Computed values

formula  space group  experiment  theory  isobaric heat capacity C_p at 300 K (PBEsol) [J/(mol K)]
tetragonal Mg₂Pd₅CdPb₂  I4/m  -  PBEsol, quasi-harmonic to first order, at constant pressure, with the electrons' part, if any  255
rhombohedral Mo₆Be₂C₇  R3m  -  PBEsol, quasi-harmonic to first order, at constant pressure, with the electrons' part, if any  243
CuAlPN3  C2221  -  PBEsol, quasi-harmonic to first order, at constant pressure, with the electrons' part, if any  95.4
orthorhombic LaPdGe  Pnma  -  PBEsol, quasi-harmonic to first order, at constant pressure, with the electrons' part, if any  76.5
trigonal ZrRh₂P₂  P3̄m1  -  PBEsol, quasi-harmonic to first order, at constant pressure, with the electrons' part, if any  114.0
tetragonal KNaTm₂Pb₄  P4/mmm  -  PBEsol, quasi-harmonic to first order, at constant pressure  207.2
trigonal MgBe₂N₂  P3̄m1  -  PBEsol, quasi-harmonic to first order, at constant pressure  74.5
zircon-type yttrium(III) phosphate (YPO4)  -  heat capacity = 99.24 J/(mol K) (298.15 K, experimental value quoted from Gavrichev et al. 2010)  PBEsol, quasi-harmonic to first order, at constant pressure, with the electrons' part, if any  100.8
hexagonal Mg₂Ir₃Ge  P6₃/mmc  -  PBEsol, quasi-harmonic to first order, at constant pressure, with the electrons' part, if any  147.6
Ni5Ga3  Cmmm  -  PBEsol, quasi-harmonic to first order, at constant pressure, with the electrons' part, if any  192.8
tetragonal Nb₃Ga₂  P4/mbm  -  PBEsol, quasi-harmonic to first order, at constant pressure, with the electrons' part, if any  118.0
orthorhombic Ti₃B₄  Immm  -  PBEsol, quasi-harmonic to first order, at constant pressure  116.9
orthorhombic LaB₂C₄  Cmmm  -  PBEsol, quasi-harmonic to first order, at constant pressure  88.9
tetragonal DyCd₂In  P4/mmm  -  PBEsol, quasi-harmonic to first order, at constant pressure, with the electrons' part, if any  102.8
tetragonal MgZn₃Te₄  P4̄m2  -  PBEsol, quasi-harmonic to first order, at constant pressure  192.0
hexagonal LuCuSi  P6₃mc  -  PBEsol, quasi-harmonic to first order, at constant pressure, with the electrons' part, if any  71.1
orthorhombic PrRu₂B₂  Fddd  -  PBEsol, quasi-harmonic to first order, at constant pressure  103.5
CaAu2Si2  I4/mmm  -  PBEsol, quasi-harmonic to first order, at constant pressure, with the electrons' part, if any  120.5
tetragonal BaZnPF  P4/nmm  -  PBEsol, quasi-harmonic to first order, at constant pressure  95.2
rock-salt titanium(IV) carbide (TiC)  -  heat capacity = 33 J/(mol K)  PBEsol, quasi-harmonic to first order, at constant pressure, with the electrons' part, if any  34.4
tetragonal La₇Sn₂Sb₅  I4/mmm  -  PBEsol, quasi-harmonic to first order, at constant pressure, with the electrons' part, if any  351
triclinic Sc₂Mo₃GaSi₃  P1̄  -  PBEsol, quasi-harmonic to first order, at constant pressure, with the electrons' part, if any  201.6
Th2PtGe2  P63mc  -  PBEsol, quasi-harmonic to first order, at constant pressure  123.5
rock-salt lanthanum monosulphide (LaS)  -  heat capacity = 11.498 cal/(mol K) (298 K)  PBEsol, quasi-harmonic to first order, at constant pressure, with the electrons' part, if any  48.0